compound & space group & system & theory & volume [Å³/atom] & experimental value \\
\hline
Ge$_{3}$C & P-4m2 & - & r2SCAN & 17.0 & - \\
SrAsH & P2$_{1}$/m & - & HSE06 & 22.4 & - \\
C40 VSi$_{2}$ & P6$_{2}$22 & -1% biaxial strain in the (11-20) plane & PBEsol & 12.2 & unstrained VSi2 (P6422): volume 12.82 Å³/atom (diffraction) \\
Sc$_{2}$Ti$_{2}$O$_{7}$ & Fd-3m & - & r2SCAN & 10.7 & - \\
Ta$_{3}$Au$_{4}$Cd$_{3}$ & P4/mmm & - & PBEsol & 18.0 & - \\
Y$_{2}$NbCu$_{6}$ & P6/mmm & - & PBEsol & 15.5 & - \\
TiPo & P6$_{3}$/mmc & - & N12 & 22.7 & volume 22.66 Å³/atom (diffraction) \\
CsNa$_{2}$BiBr$_{6}$ & R3 & -1.2% biaxial strain in the (0001) plane & PET-OMat-S (machine-learned potential) & 36.9 & - \\